Task: estimate the r²SCAN result for MnRh₄Ga₅ [P4/mmm, tetragonal].
Answer: formation energy -0.61 eV/atom

Q: What does r²SCAN give for Pb2Zn2SSe3 [Pm] (remark: doubtful: it relaxed to a cell whose proportions differ from the given one's by over 8%)?
A: The formation energy is -0.60 eV/atom.

Q: What does r²SCAN give for Zr₄GeC₂Sb [P6̄m2, hexagonal]?
A: The formation energy is -0.89 eV/atom.

Q: What does r²SCAN+rVV10 give for Ba₆Pt₂AsI₃ [C2/m, monoclinic]?
A: The formation energy is -1.42 eV/atom.

Q: What does r²SCAN-L give for Ba₄C₃F [Pm3̄m, cubic]?
A: The formation energy is 0.06 eV/atom.

Task: estimate the r²SCAN result for VMoGaC [P3̄m1, trigonal].
Answer: formation energy -0.35 eV/atom

Q: What does r²SCAN give for SmFe₂Ge₂ [I4/mmm, tetragonal]?
A: The formation energy is -0.48 eV/atom.

Q: What does r²SCAN give for ordered Ta₀.₂₅Nb₀.₇₅As₀.₅P₀.₅ [Cm, monoclinic]?
A: The formation energy is -0.92 eV/atom.

Q: What does DFT-LDA give for Be2Zn2SeTe3 [Cm] (remark: doubtful: it includes the strain energy of another functional's geometry)?
A: The formation energy is -0.44 eV/atom.

Q: What does revPBE+D3 give for C15 ZrCo2 [Fd-3m]?
A: The formation energy is -0.38 eV/atom.
As measured, it has a formation enthalpy of -107 kJ/mol (298 K, direct synthesis calorimetry).

Task: estimate the r²SCAN+U+rVV10 result for MnFe2I6Br2 [P-3].
Answer: formation energy -0.44 eV/atom

Task: estimate the r²SCAN result for RuSi₂O₆ [C2, monoclinic].
Answer: formation energy -2.09 eV/atom

Task: estimate the r²SCAN result for HfRhGe [Pnma, orthorhombic].
Answer: formation energy -0.94 eV/atom

Q: What does r²SCAN give for HoNiSn2 [Pnma]?
A: The formation energy is -0.59 eV/atom.

Q: What does r²SCAN give for NiPd12In3 [P4/mmm]?
A: The formation energy is -0.34 eV/atom.

Q: What does r²SCAN give for ScTa₂C₂ [C2/c, monoclinic]?
A: The formation energy is -0.67 eV/atom.